According to r2SCAN+rVV10, NaAsSe$_{2}$ [Cc, No. 9] has a calculated minimum direct band gap of 1.39 eV. Experimentally, NaAsSe2 (Pc) has a band gap of 1.75 eV (powder, optical absorption edge).
At the DFT-r2SCAN level, CuFeF$_{6}$ [P312, No. 149] shows a mass density of 4.38 g/cc, an energy relative to competing phases of 22 meV per atom and a cohesive energy per atom of 3.87 eV atom⁻¹.
At the PBE+D3(BJ) level, B4N3As [Imm2] shows a calculated electronic band gap of 0.2 eV.
According to r2SCAN+U, CuNiO$_{2}$ [C2, No. 5] has a mass density of 6.75 g/cc and an energy relative to competing phases of 49 meV per atom.
According to r2SCAN+U, NiCo$_{2}$TeO$_{6}$ [R3, No. 146] has a mass density of 6.22 g/cc and an energy relative to competing phases of 1 meV per atom.
According to DFT-r2SCAN, Sr$_{2}$YSbO$_{6}$ [Fm$\bar{3}$m, No. 225] has a CBM effective mass of 0.39 mₑ.
At the PBE+D3(BJ) level, HgZnS$_{2}$ [R3m, No. 160] (+1% biaxial strain parallel to (0001)) shows an energy relative to the unstrained structure of 1.110 meV per atom and a mean in-plane stress σ$_{∥}$ (positive = tensile) of 0.985 GPa.
According to DFT (LDA), SnGeSi$_{2}$O$_{8}$ [Pmmm, No. 47] has an E$_{f}$ of -2.5 eV atom⁻¹.
According to isotropic Eliashberg theory in PBEsol, TcIrB$_{4}$ [Pmm2, No. 25] has a superconducting T$_{c}$ within the isotropic approximation to Eliashberg theory of 5.8 K.
According to r2SCAN+rVV10, LiBF$_{4}$ [I$\bar{4}$2m, No. 121] has a mass density of 2.63 g/cc, an energy relative to competing phases of 33 meV per atom and a cohesive energy per atom of 5.08 eV atom⁻¹. In experiments on LiBF4 (P3121), the density is 1.967 g/cm³.
According to diffusion Monte Carlo on cohesion (with LDA's fixed nodes), MgBeC [P4/nmm, No. 129] has an atomisation energy per atom calculated with diffusion QMC of 4.09 eV atom⁻¹.
At the r2SCAN+U level, Na$_{2}$NiF$_{4}$ [P2$_{1}$/c, No. 14] shows a mass density of 3.44 g/cc and an energy relative to competing phases of 19 meV per atom.